{"formula": "NiPd3Fe3Mn", "sg": "Pmm2", "case": "+1.6% biaxial strain in the (001) plane", "xc": "SevenNet-l3i5 (machine-learned potential)", "mean atomic volume [Å³ per atom]": 13}
{"formula": "Zn3Ca2Sr", "sg": "P4/mmm", "xc": "DFT-HSE06", "mean atomic volume [Å³ per atom]": 27}
{"formula": "GaZnSr6", "sg": "I4/mmm", "xc": "DFT-r2SCAN", "mean atomic volume [Å³ per atom]": 42}
{"formula": "PbInSb", "sg": "P6_3mc", "xc": "TM", "mean atomic volume [Å³ per atom]": 30}
{"formula": "Ag2RaSiS4", "sg": "I222", "xc": "DFT-r2SCAN", "mean atomic volume [Å³ per atom]": 24}
{"formula": "In3CuY2", "sg": "P3m1", "xc": "DFT-r2SCAN", "mean atomic volume [Å³ per atom]": 24}
{"formula": "B-vanadium pentoxide", "sg": "C2/c", "xc": "DFT-r2SCAN", "mean atomic volume [Å³ per atom]": 10, "experiment": "V2O5 (Pmmn): volume = 12.80 Å³/atom (292 K, diffraction)"}
{"formula": "MoZrN2", "sg": "P3m1", "xc": "DFT-r2SCAN", "mean atomic volume [Å³ per atom]": 11}
{"formula": "Mo4W5", "sg": "C2/m", "case": "-2% biaxial strain in the (001) plane", "xc": "DFT-r2SCAN", "mean atomic volume [Å³ per atom]": 15}
{"formula": "Ru2FeHf3", "sg": "P4/mmm", "xc": "DFT-r2SCAN", "mean atomic volume [Å³ per atom]": 16}
{"formula": "Pd3W", "sg": "I4/mmm", "xc": "OFR2", "mean atomic volume [Å³ per atom]": 15}
{"formula": "WYO4", "sg": "Cmmm", "case": "+1.5% biaxial strain in the (010) plane", "xc": "DFT-r2SCAN", "mean atomic volume [Å³ per atom]": 13}
{"formula": "SnLa2SrO6", "sg": "R-3", "xc": "DFT-r2SCAN", "mean atomic volume [Å³ per atom]": 16}
{"formula": "RbCs2As", "sg": "P6_3/mmc", "xc": "r2SCAN+rVV10", "mean atomic volume [Å³ per atom]": 45}
{"formula": "Cr3WTi2", "sg": "P4/mmm", "xc": "DFT-PBEsol", "mean atomic volume [Å³ per atom]": 13}
{"formula": "Sn2CeCsBr8", "sg": "P-1", "xc": "r2SCAN+U", "mean atomic volume [Å³ per atom]": 40}
{"formula": "HgSiN2", "sg": "Pna2_1", "xc": "DFT-r2SCAN", "mean atomic volume [Å³ per atom]": 12}
{"formula": "TiSiC2", "sg": "P3m1", "case": "at 6 GPa", "xc": "PET-OMat-S (machine-learned potential)", "mean atomic volume [Å³ per atom]": 11}
{"formula": "ReCs2Br5F", "sg": "I4mm", "xc": "r2SCAN+rVV10", "mean atomic volume [Å³ per atom]": 33}
{"formula": "C14H15FeNO2", "sg": "P2_1", "xc": "r2SCAN+rVV10", "mean atomic volume [Å³ per atom]": 9}
{"formula": "AuIrY2", "sg": "Fm-3m", "xc": "DFT-r2SCAN", "mean atomic volume [Å³ per atom]": 21}
{"formula": "AlCu2Sr2", "sg": "R-3m", "xc": "r2SCAN+rVV10", "mean atomic volume [Å³ per atom]": 29}
{"formula": "Ti2MoRh", "sg": "P4/mmm", "case": "P4/mmm order with 67% unlike pairs", "xc": "MACE-MPA-0 (machine-learned potential)", "mean atomic volume [Å³ per atom]": 15}
{"formula": "Al3Ru4Mo", "sg": "P4/mmm", "xc": "AM05", "mean atomic volume [Å³ per atom]": 14}
{"formula": "MoTa2Si6", "sg": "C222", "xc": "DFT-r2SCAN", "mean atomic volume [Å³ per atom]": 14}
{"formula": "Mg2ZnIn2Se6", "sg": "P1", "xc": "DFT-PBEsol", "mean atomic volume [Å³ per atom]": 27}
{"formula": "GaFeI6", "sg": "Cm", "case": "at 1 GPa", "xc": "HSE06+D3", "mean atomic volume [Å³ per atom]": 41}
{"formula": "FeAmI6", "sg": "C2/m", "xc": "r2SCAN+U+rVV10", "mean atomic volume [Å³ per atom]": 39}
{"formula": "Mn2Sc2Si2C", "sg": "C2/m", "xc": "DFT-r2SCAN", "mean atomic volume [Å³ per atom]": 14}
{"formula": "Pt3Ag", "sg": "P4/mmm", "xc": "EAM (force field)", "mean atomic volume [Å³ per atom]": 15, "experiment": "Pt3Ag (Pm-3m): volume = 14.83 Å³/atom (diffraction)"}
{"formula": "Ti5Ge2", "sg": "Pnma", "case": "no spin", "xc": "r2SCAN+rVV10", "mean atomic volume [Å³ per atom]": 16}
{"formula": "ordered Mg0.5Zn0.5O", "sg": "P4/nmm", "case": "2 + 2 superlattice", "xc": "PET-OMat-S (machine-learned potential)", "mean atomic volume [Å³ per atom]": 10}